Computed values

r²SCAN0 run on Ba2Hf7O16 (R-3, #148) finished: mean atomic volume = 13 Å3/atom
SevenNet-l3i5 (machine-learned potential) run on SrCrO2 (P4/mmm, #123), +2% biaxial strain in the (100) plane finished: mean atomic volume = 15 Å3/atom
MS-B86bl run on CaCuOTe (P4/nmm, #129) finished: mean atomic volume = 23 Å3/atom
r²SCAN+rVV10+SOC run on Zr3Au2Ga (P4/mmm) finished: mean atomic volume = 19 Å3/atom
DFT-r2SCAN run on Sc6In2O (Fm-3m, #225) finished: mean atomic volume = 20 Å3/atom
DFT-r2SCAN run on LuOsPd (Imma) finished: mean atomic volume = 18 Å3/atom
DFT-r2SCAN run on La3Ni3Ru (C2/m, #12) finished: mean atomic volume = 22 Å3/atom
DFT-r2SCAN run on MnAu8Zn2 (C2/m, #12) finished: mean atomic volume = 17 Å3/atom
optPBE-vdW run on HfVMo2N4 (P3m1) finished: mean atomic volume = 10 Å3/atom
PET-OMAD-S (machine-learned potential) run on BaAg (Pnma, #62) finished: mean atomic volume = 34 Å3/atom; vs expt.: volume = 35.86 Å³/atom (diffraction)
DFT-r2SCAN run on TaRu3 (P6_3/mmc, #194) finished: mean atomic volume = 15 Å3/atom
DFT-r2SCAN run on Sc3In3TiS8 (R-3m, #166) finished: mean atomic volume = 23 Å3/atom
DFT (LDA) run on C12H12S4 (P2_1/c, #14), at 4 GPa finished: mean atomic volume = 8 Å3/atom; vs expt.: C12H12S4 (P21/c) at ambient pressure: volume = 10.66 Å³/atom (296 K, diffraction)
r²SCAN+rVV10 run on MoMn2As2 (Cm, #8) finished: mean atomic volume = 16 Å3/atom
r²SCAN+rVV10 run on Cs2PdCrS4 (Fddd, #70) finished: mean atomic volume = 28 Å3/atom
r²SCAN+D3(BJ) run on GaAl3SbPAs2 (Amm2, #38) finished: mean atomic volume = 23 Å3/atom
DFT-r2SCAN run on Ba2Ni5Ga4 (Fmmm, #69) finished: mean atomic volume = 18 Å3/atom
HISS run on LaPt4Pd (F-43m, #216) finished: mean atomic volume = 18 Å3/atom
DFT-r2SCAN run on Y5As4S (Immm, #71) finished: mean atomic volume = 24 Å3/atom
r²SCAN+rVV10 run on Ba2CaSb2 (P2_1/c, #14) finished: mean atomic volume = 41 Å3/atom
DFT-r2SCAN run on Y2O2(CN2) (P-3m1, #164) finished: mean atomic volume = 14 Å3/atom
PET-OMAD-S (machine-learned potential) run on Li6YLuAs4 (C2/m, #12) finished: mean atomic volume = 17 Å3/atom
DFT-r2SCAN run on Rh2CuGa (Fm-3m) finished: mean atomic volume = 13 Å3/atom
DFT-r2SCAN run on Ba5Ag4In (P4/mmm, #123) finished: mean atomic volume = 35 Å3/atom
r²SCAN+rVV10 run on Rb3NaTe2 (Ibam, #72) finished: mean atomic volume = 42 Å3/atom
DFT-r2SCAN run on LiBaSb (P6_3/mmc, #194) finished: mean atomic volume = 32 Å3/atom; vs expt.: volume = 31.22 Å³/atom (293 K, diffraction)
r²SCAN+rVV10 run on KC4O3SF9 (P-1, #2) finished: mean atomic volume = 12 Å3/atom; vs expt.: volume = 13.14 Å³/atom (173 K, diffraction)
r²SCAN+rVV10 run on Cr2IrSe5 (C2/c, #15) finished: mean atomic volume = 19 Å3/atom
PET-OMAD-S (machine-learned potential) run on IrB (P6_3/mmc, #194) finished: mean atomic volume = 10 Å3/atom
DFT-r2SCAN run on La3Ru7 (P6_3/mcm, #193) finished: mean atomic volume = 20 Å3/atom
DFT-PBEsol run on Hf4ZrSnN8 (Amm2, #38), -2.4% uniaxial strain along [010] finished: mean atomic volume = 12 Å3/atom
r²SCAN+rVV10 run on CoAsS (Pca2_1, #29) finished: mean atomic volume = 14 Å3/atom; vs expt.: volume = 14.51 Å³/atom (diffraction)